{"formula": "chalcopyrite ZnGeAs₂", "case": "temperature: 300", "expt.": "thermal conductivity 11 W/(m K) (300 K)", "xc": "Boltzmann equation in the hybrid HSE06", "mean lattice thermal conductivity in HSE06 at 300 K [W/(m K)]": 19.4, "lattice thermal conductivity in its worst direction at 300 K by the Boltzmann equation in HSE06 [W/(m K)]": 19.02, "ratio of the best direction's lattice thermal conductivity to the worst's at 300 K by the Boltzmann equation in HSE06": 1.05, "mean width of the phonons, as a share of their frequency, at 300 K by the Boltzmann equation in HSE06 [%]": 0.68, "share of the lattice thermal conductivity that is tunnelling between modes at 300 K by the Boltzmann equation in HSE06 [%]": 1.25}
{"formula": "NbSbO5", "sg": "C2", "case": "temperature: 300", "xc": "Boltzmann equation in the hybrid HSE06", "mean lattice thermal conductivity in HSE06 at 300 K [W/(m K)]": 11.6, "lattice thermal conductivity in its worst direction at 300 K by the Boltzmann equation in HSE06 [W/(m K)]": 8.56, "ratio of the best direction's lattice thermal conductivity to the worst's at 300 K by the Boltzmann equation in HSE06": 1.70, "mean width of the phonons, as a share of their frequency, at 300 K by the Boltzmann equation in HSE06 [%]": 1.30, "share of the lattice thermal conductivity that is tunnelling between modes at 300 K by the Boltzmann equation in HSE06 [%]": 3.00}